At the PET-OMAD-S (machine-learned potential) level, monoclinic trimagnesium diantimonide (space group C2/m, no. 12) shows a mean atomic volume of 25.7 Å3/atom. As measured, Mg3Sb2 (P-3m1) has a volume of 26.18 Å³/atom (diffraction).
At the r²SCAN level, tetragonal LaPrMg4 (space group P4/nmm, no. 129) shows a mean atomic volume of 27.6 Å3/atom.
According to CHGNet 0.3.0 (machine-learned potential), tetragonal Bi2LuAlO6 (space group P4/mmm, no. 123) has a mean atomic volume of 13.1 Å3/atom.
According to r2SCAN+rVV10, rhombohedral Bi2GeTeSe3 (space group R3m, no. 160) has a mean atomic volume of 28.3 Å3/atom.
At the BLYP level, α-aluminium trifluoride (-1.5% biaxial strain in the (0001) plane) shows a mean atomic volume of 11.9 Å3/atom. Measurements on unstrained AlF3 (R-3c) find a volume of 10.92 Å³/atom (diffraction).
At the r2SCAN+rVV10 level, tetragonal TiFe2C (space group P4/nmm, no. 129) shows a mean atomic volume of 11.2 Å3/atom.
At the r²SCAN level, rhombohedral HfSiC2 (space group R3m, no. 160) shows a mean atomic volume of 13.1 Å3/atom.
At the r²SCAN level, NaAuTe (space group P63/mmc) shows a mean atomic volume of 26.7 Å3/atom. When NaAuTe (P63/mmc) is measured, the volume is 25.54 Å³/atom (diffraction).
According to r²SCAN, monoclinic Cu3Ge3Si5As9 (space group P2, no. 3) has a mean atomic volume of 21.1 Å3/atom.
According to r²SCAN, SnSe (space group P41212) has a mean atomic volume of 27.7 Å3/atom. Measurements on SnSe (Fm-3m) find a volume of 27.27 Å³/atom (diffraction).
According to GGA-PBE, InSbTe (space group P3m1) has a mean atomic volume of 30.3 Å3/atom.
At the GGA-PBEsol level, cubic K2CaMgF6 (space group Fm-3m, no. 225) shows a mean atomic volume of 14.7 Å3/atom.
At the GGA-PBEsol level, rhombohedral BaTiO3 (space group R3m) (+1.5% uniaxial strain along [0001]) shows a mean atomic volume of 12.8 Å3/atom. Experimentally, unstrained BaTiO3 (R3m) has a volume of 12.84 Å³/atom (diffraction).
At the r2SCAN+U level, rhombohedral HgMnF6 (space group R-3, no. 148) shows a mean atomic volume of 13.3 Å3/atom.
According to GGA-PBEsol, wurtzite aluminium nitride (space group P6_3mc, no. 186) (+2.4% uniaxial strain along [1-100]) has a mean atomic volume of 10.6 Å3/atom. As measured, unstrained AlN (P63mc) has a volume of 10.43 Å³/atom (diffraction).
According to LDA, monoclinic Sc(SCN)S (space group P2_1/m, no. 11) has a mean atomic volume of 20.6 Å3/atom.